Calculated properties

orthorhombic In₂S₃ (space group Imm2) by HSE06 -> theoretical direct gap E_g^dir 1.89 eV, theoretical E_g^SOC 1.83 eV; vs measured: In2S3 (β, I41/amd): band gap = 2.1 eV (indirect); In2S3 (β, tetragonal, spinel type, I41/amd): smallest direct gap = 2.03 eV
triclinic Ag₂Cs₃HO₁₄P₄ (space group P1̄) by r²SCAN -> theoretical direct gap E_g^dir 0.94 eV
tetragonal Hf₂SSeSi₂ (space group P4mm), on the lattice of Hf2Ge2SeS by r²SCAN -> lowest q = 0 optical phonon frequency ν_opt (minus sign if imaginary) 86.68 cm⁻¹
tetragonal LaScSn (space group I4/mmm) by r²SCAN -> magnetic moment per atom 0.33 Bohr magnetons per atom
hexagonal Ag₃Au₂Y₃ (space group P6̄2m) by TM -> DOS near E_F (about ±0.2 eV) 0.623 states/eV per atom
cubic NbTaTiZr (space group F4̄3m) by r²SCAN -> reflectance trough wavelength 520 nm, reflectance R(λ_dip) 43 %
NaBaSeF (space group P4/nmm) by optB88-vdW -> hole effective mass (harmonic mean over directions) 0.954 m_e
tetragonal Ag₂AsNaS₄ (space group I4̄2m) by r²SCAN -> distance to the convex hull 6 meV/atom, cohesive energy E_c 3.10 eV atom⁻¹, density ρ 3.89 g/cm^3
rocksalt AlN, -0.5% biaxial strain in the (111) plane by N12 -> theoretical lowest direct bandgap 6.096 eV; vs measured: AlN (F-43m): smallest direct gap = 5.93 eV (film, spectroscopic ellipsometry)
monoclinic K₂Sb₃Te₆ (space group C2/m) by r2SCAN+rVV10 -> modulus of elasticity in shear 13 GPa, Young's modulus 32 GPa
triclinic Cl₂O₃RbSeY (space group P1̄), free carriers (electrons) by r2SCAN+SOC (remark: The electrons are so heavy that they may hop rather than move in bands, which the calculation assumes) -> thermoelectric power at 900 K and a carrier density of 1e+18 cm⁻³ -810 uV/K, thermoelectric power at 900 K and a carrier density of 1e+19 cm⁻³ -612 uV/K, thermoelectric power at 900 K and a carrier density of 1e+20 cm⁻³ -413 uV/K, thermoelectric power at 900 K and a carrier density of 1e+21 cm⁻³ -209 uV/K
cubic BaMg₅ (space group F4̄3m) by r²SCAN -> Im ε_inter at ħω = 3 eV 5.1, Im ε_inter at ħω = 5 eV 1.5
monoclinic Ag₂HgSSnTe₃ (space group Cm), substitutional Sb on the Sn site by r2SCAN+rVV10 with HSE06 band edges -> zero-phonon line (ZPL) for hole capture at q = 0 0.36 eV, Franck-Condon shift d_FC for capture of a hole by a center of charge 0 0.13 eV, mean phonon energy ħω for hole capture at q = 0 19 meV, lower-bound Huang-Rhys factor for capture of a hole by the defect with charge 0 6.6, classical barrier height E_b for nonradiative h⁺ capture at q = 0 0.11 eV, emission peak energy for radiative hole capture in charge state 0 0.23 eV
hexagonal Li₂Mo₃N₆V (space group P6₃/mcm), double counting: following, bands: r2scan, kelvin: 300 by r2SCAN+DMFT at 300 K, paramagnetic -> E_g (DMFT, paramagnetic) 0.0 eV, maximum persistent local magnetic moment along one axis in the paramagnetic state (DMFT) 0.73 Bohr magnetons, largest unscreened (instantaneous) local moment along one axis within DMFT 1.72 Bohr magnetons
LiMgBN2 (space group I-4m2), neutral Mg interstitial, 45-atom cell, from the pure elements by r2SCAN+rVV10 (remark: doubtful: it includes the strain energy of another functional's geometry) -> energy of formation 2.60 eV
orthorhombic PdSe₅Y₇ (space group Cmcm) by r2SCAN+rVV10 -> average Bader charge of Y 1.57 e, average Bader charge of Pd -2.74 e, average Bader charge of Se -1.65 e